Simulation summary

[r2SCAN meta-GGA] Li₂SrTiS₄ (I4̄2m, No. 121): volume = 22 Å³/atom
[HSE06+D3] C₈H₈Br₄ (P2₁/c, No. 14), (001)-plane biaxial strain: +2.25%: electron effective mass = 2.44 m_e
[r2SCAN meta-GGA] CuMnGaS₃ (I4̄2d, No. 122): shear modulus = 29 GPa, Young's modulus = 78 GPa
[GW (G0W0@r2SCAN)] M-Nb₂O₅: calculated least direct gap = 3.68 eV, quasiparticle weight at valence top = 0.73, quasiparticle weight at conduction bottom = 0.80, calculated band gap with spin-orbit coupling = 3.21 eV, calculated least direct gap with spin-orbit coupling = 3.68 eV [experimental value: Nb2O5 (amorphous): band gap 3.4 eV; Nb2O5 (orthorhombic T-phase, Pbam): band gap 3.42 eV (powder, UV-vis spectroscopy)]
[r2SCAN meta-GGA] MoZn6 (Fm-3m): hydrostatic bulk modulus = 109 GPa
[r2SCAN with HSE06 band edges] Ba₃Al(BO₃)₃ (R3̄, No. 148), magnesium dopant on an aluminum site, 3a (0, 0, 0) (remark: further charges may be stable): zero phonon line (electron capture at charge 0) = 5.11 eV, relaxation energy (electron capture at charge 0) = 1.19 eV, mean phonon energy (electron capture at charge 0) = 82 meV, lower bound on the Huang Rhys factor (electron capture at charge 0) = 14.4, classical barrier to nonradiative capture (electron capture at charge 0) = 3.24 eV, emission peak if radiative (electron capture at charge 0) = 3.93 eV
[r2SCAN meta-GGA] SrRhPtGa₂ (P4/nmm, No. 129): width of hyperbolic range = 0.00 eV, mean interband ε2 from 800 to 2500 nm = 33
[r2SCAN+DMFT at 600 K with a fixed double counting] Mn3Fe2SiC (Fd-3m), double counting: fixed, bands: r2scan, kelvin: 600: magnetic ions' share of the states at the poorer edge of the gap by DMFT, taken as 0 if there is no gap or a wide band sets it = 0.00 %
[r2SCAN meta-GGA] Sc₅Ga₂Te (I4/mcm, No. 140): shear modulus = 42.7 GPa, Young's modulus = 108 GPa, Poisson ratio = 0.26, density = 4.75 g/cm³, hydrostatic bulk modulus = 75.2 GPa, universal anisotropy index = 0.57
[r2SCAN meta-GGA] HfCrSi (Pnma): quadrupole coupling size (Cr) = 4.84 MHz, highest NQR line (Cr) = 2.59 MHz, field gradient Vzz (Si) = 0.39 ×10²¹ V/m², field gradient's asymmetry (Si) = 0.58
[r2SCAN+rVV10] TiSb₂(112)/GdGaO₃(110) interface (remark: this method failed a lab check: work of separation): work of separation = 1.38 J/m²
[r2SCAN meta-GGA] TaW₂Ti₂ (I4/mmm, No. 139): resistivity times mean free path, ρλ (along c) = 12.47 10⁻¹⁶ Ω m²
[PBEsol+D3(BJ)] orthorhombic SiS2 (Ibam), +3% uniaxial strain along [100], other dimensions held (remark: doubtful: it relaxed to a cell whose proportions differ from the given one's by over 8%; without LO-TO splitting): highest zone-center phonon = 616 cm-1 [experimental value: unstrained SiS2 (bulk chain structure of edge-sharing tetrahedra, Ibam): highest zone-centre phonon 630 cm⁻¹ (Raman)]
[r2SCAN meta-GGA] Na4Mn3US8 (R-3m): nearest neighbours (Mn–S) = 2.51 Å, nearest neighbours (U–S) = 2.62 Å, nearest neighbours (Na–S) = 2.83 Å
[r2SCAN meta-GGA] SrScIn₂ (Pmma, No. 51): field gradient Vzz (Sr) = -2.55 ×10²¹ V/m², field gradient's asymmetry (Sr) = 0.51, quadrupole coupling size (Sr) = 18.8 MHz, highest NQR line (Sr) = 3.06 MHz, field gradient Vzz (Sc) = 2.61 ×10²¹ V/m², field gradient's asymmetry (Sc) = 0.02
[r2SCAN+rVV10] LiSr₃Bi₂H (Pnma, No. 62): quadrupole coupling size (H) = 0.0022 MHz, highest NQR line (H) = 0.0017 MHz
[r2SCAN meta-GGA] CaNiP₂ (I4̄m2, No. 119): permittivity at 633 nm (ε1) = -1.8, permittivity at 633 nm (ε2) = 6.9
[HSE06+SOC] NaAlSe₂ (I4/mcm, No. 140), electrons: highest power factor over relaxation time (300 K) = 1.8 ×10¹⁰ W/(m K² s), highest power factor over relaxation time (600 K) = 5.1 ×10¹⁰ W/(m K² s), highest power factor over relaxation time (900 K) = 9.4 ×10¹⁰ W/(m K² s)
[r2SCAN meta-GGA] Si₃₃.₃₃O₆₆.₆₇ glass, lanthanum dopant on a silicon site, site average (remark: the same calculation in HSE06 failed its lab check; a learned potential made the glass): transition level above valence band (0/-1) = 1.76 eV
[r2SCAN meta-GGA] La₂NiAuN (P4/mmm, No. 123): colour CIELAB (L*) = 78, colour CIELAB (a*) = -3, colour CIELAB (b*) = 7, colour CIELAB (C*) = 8
[r2SCAN meta-GGA] WC-type NbN, at a temperature of 300 K: cubic forces at classical thermal displacements percent of harmonic = 9, four phonon percent of heat carrying phonons scattering = 2, tunnelling percent of conductivity = 0.00
[DFT (PBEsol)] PbSnSe₂ (P4/mmm, No. 123), (001)-plane biaxial strain: -0.8%: lowest optical phonon at the zone centre (negative if imaginary) = -27.60 cm⁻¹
[r2SCAN+rVV10] hexagonal CsCdCl₃ (P6₃/mmc, No. 194): nearest neighbours (Cd–Cl) = 2.59 Å, nearest neighbours (Cs–Cl) = 3.69 Å
[r2SCAN+rVV10 with HSE06 band edges] W₂C(101) on Cu₃AsS₄(010) (remark: this method failed a lab check: a barrier's change between two metals on one substrate): electron barrier = 0.51 eV, hole barrier = 0.46 eV
[DFT (PBEsol)] pyrochlore Y₂Ru₂O₇, -1.5% uniaxial strain parallel to [001]: magnetic moment = 0.1 μB/atom
[r2SCAN's bands fitted to HSE06's (with spin-orbit coupling)] SnSi₂Te₆ (C2/c, No. 15): band gap of the bands used, in HSE06 with spin-orbit coupling = 0.99 eV
[r2SCAN meta-GGA] NdPO4 (P6222): electron Frohlich coupling = 3.31, electron polaron binding = 206 meV, electron polaron mass = 1.7 m_e, hole Frohlich coupling = 7.16, mean longitudinal polar phonon = 59 meV
[r2SCAN+U] Fe7O8 (P-1): nearest neighbours (Fe–O) = 2.00 Å
[HSE06 hybrid DFT] bixbyite In2O3 (Ia-3), Si on In's site next to a vacancy of In (remark: the host may rearrange around Si_In–v_In(+2); another spin is within 0.1 eV): net spin moment (charge +2) = 0 μB
[r2SCAN meta-GGA] Ag₂BeGeO₄ (I4̄, No. 82): electron effective mass = 0.34 m_e
[r2SCAN shifted to the HSE06 gap] La₇Nb₃W₄O₃₀ (P1̄, No. 2): onset of direct absorption at 1 per μm = 4.92 eV, calculated onset above band gap = 0.06 eV, onset of direct absorption at 10 per μm = 5.21 eV, direct absorption at 589 nm = 0.00 per μm, efficiency of an ideal solar cell 0.5 μm thick by direct absorption = 0.0 %
[LDA (VWN)] RuCo5Cu2 (Immm): calculated band gap = 0.0 eV